First-principles data

Compound & Space group & Case & experiment & Method & Remark & Volume [Å³ per atom] \\
\hline
triclinic HfScAu8Zn2 & P-1, No. 2 & - & - & PET-OMat-S (machine-learned potential) & - & 18 \\
cubic TiIrCuIn & F-43m, No. 216 & +1.6% biaxial strain parallel to (111) & - & optB88-vdW & - & 16 \\
monoclinic MgTa10O26 & Pc, No. 7 & - & - & r2SCAN & - & 12 \\
orthorhombic Pd5Au6In & Cmmm, No. 65 & - & - & r2SCAN & - & 17 \\
tetragonal YCuOSe & P4/nmm, No. 129 & at 10 GPa & - & r2SCAN & - & 15 \\
cubic Ba2MgSeO6 & Fm-3m, No. 225 & -2.4% biaxial strain parallel to (001) & - & LDA & - & 12 \\
InGaP2 & P3m1 & -0.75% uniaxial strain along [1-100] & - & PBEsol & - & 23 \\
Li2PbGeS3Se & Cc & - & - & r2SCAN & - & 22 \\
monoclinic Na2LaBiTeS3 & Pm, No. 6 & - & - & r2SCAN & - & 27 \\
orthorhombic V6MoMn & Cmmm, No. 65 & - & - & r2SCAN & - & 13 \\
monoclinic Cr2F5 & C2/c, No. 15 & - & volume = 12.87 Å³/atom (diffraction) & r²SCAN+rVV10 & - & 12 \\
TaNi & P21/m & - & - & HSE06 & - & 14 \\
La2FeZnO6 & R-3 & - & - & r2SCAN & doubtful & 12 \\
tetragonal Na5F4Br & I4/m, No. 87 & - & - & HSE06 & - & 16 \\
tetragonal Ti2MoSi & P4_2/mmc, No. 131 & - & - & PET-OMAD-S (machine-learned potential) & - & 15 \\
tetragonal Sc2InAlN4 & P4mm, No. 99 & +2.25% biaxial strain parallel to (001) & - & r2SCAN & - & 11 \\
Fe4CoPtSi2 & P-4m2 & - & - & r2SCAN & - & 12 \\
orthorhombic MgCd3Te4 & Amm2, No. 38 & - & - & r²SCAN+rVV10 & - & 34 \\
tetragonal Tm4Mn4Sn7 & I4/mmm, No. 139 & - & volume = 21.54 Å³/atom (diffraction) & r2SCAN & - & 22 \\
orthorhombic TaW2Ti & Imm2, No. 44 & - & - & EAM (force field) & - & 17 \\
B2 HoCd & - & - & - & r2SCAN & - & 25 \\
tetragonal MnFe3Rh4 & P4/mmm, No. 123 & - & - & r2SCAN & - & 14 \\
monoclinic Tl2ZrCl4IBr & Cm, No. 8 & - & - & PET-OMAD-S (machine-learned potential) & - & 30 \\
stannite-type Cu2HgGeS4 & - & - & volume = 19.84 Å³/atom (diffraction) & AM05 & - & 20 \\
tetragonal B2NAs & P-4m2, No. 115 & ε_[001] = -1.6%, uniaxial & - & r²SCAN+rVV10 & - & 9 \\
triclinic C3H5N9 & P-1, No. 2 & -1.5% biaxial strain parallel to (001) & unstrained C3H5N9 (P-1): volume = 9.92 Å³/atom (150 K, diffraction) & r²SCAN+D3(BJ)-ATM & - & 10 \\
orthorhombic TiWB2 & Amm2, No. 38 & - & - & r2SCAN & - & 10 \\
cubic IrSn2 & Fm-3m, No. 225 & +1.6% biaxial strain parallel to (001) & unstrained IrSn2 (Fm-3m): volume = 21.22 Å³/atom (diffraction) & PET-MAD-S 1.6 (machine-learned potential) & - & 22 \\
Rb3Cd2Br3Cl4 & Immm & - & - & r²SCAN+rVV10 & - & 32 \\
orthorhombic TcO2F & Imma, No. 74 & - & - & r2SCAN & - & 14 \\
cubic LuNbCo4 & F-43m, No. 216 & - & - & r2SCAN & doubtful: the cells may be in different spin or electronic states, so their differences needn't come from the stated change & 13 \\
arsenopyrite FeAsS & - & - & volume = 14.62 Å³/atom (diffraction) & r2SCAN & - & 14 \\